r2SCAN gives SrAuIn4 (Cmcm) a permittivity at 633 nm (ε1) of -16 and a permittivity at 633 nm (ε2) of 22.

r2SCAN predicts that the (1 1 0) face of monoclinic NaMoSbO5 (P2_1/c) (Na termination above O, from the bulk band edges) has a surface electron affinity of 2.6 eV.

PBEsol gives the (11-20) face of hexagonal Ni3GeSi (P-6m2) (thickness t = 11.4 Å) a surface energy of 1.8 J/m².

r2SCAN predicts that orthorhombic LaNi4Ir (Cmmm) has an interband ε2 (3 eV) of 14 and an interband ε2 (5 eV) of 7.3.

r2SCAN predicts that trigonal FrNO2 (P3_121) has an electron effective mass of 6.40 electron masses.

LDA predicts that C15 CePt2 has a magnetic moment of 0.2 μB per atom.

HSE06 with spin–orbit coupling gives holes in rhombohedral ordered Mg0.5Zn0.5S (R3m) a highest power factor over relaxation time (with a coefficient of at least 100 microvolt per K, 300 K) of 17 ×10¹⁰ W/(m K² s).

r2SCAN with spin–orbit coupling gives Pd3Ga7 (Im-3m) (remark: The undoped crystal's own electrons and holes change the coefficient by 10 μV/K or more up to 10²¹ per cm³ at 300 K, up to 10²¹ at 600 K and up to 10²¹ at 900 K, and the second set's often at heavier doping and lower temperature too. Those values hang on the overlap, and on giving electrons and holes the same relaxation time. HSE06 gives these bands no gap) a undoped carriers of each sign (300 K) of 2.6e+21 per cm³, a undoped carriers of each sign (600 K) of 2.7e+21 per cm³ and a undoped carriers of each sign (900 K) of 2.7e+21 per cm³.

r2SCAN+U, scaled to measurement predicts that MgSc2S4 thiospinel has an energy of Mn²⁺'s emission from r2SCAN+U of 2.39 eV.

PBEsol predicts that CdPb4S5 (I4/mmm) has a formation energy of -0.5 eV per atom.

r2SCAN gives orthorhombic Ba2Cu2Al (Immm) a formation energy of -0.1 eV per atom.

optB88-vdW predicts that alpha-WB has a bulk modulus of 339 GPa. Experiment gives it a bulk modulus of 381 GPa (powder, radial X-ray diffraction in a diamond anvil cell to 36 GPa).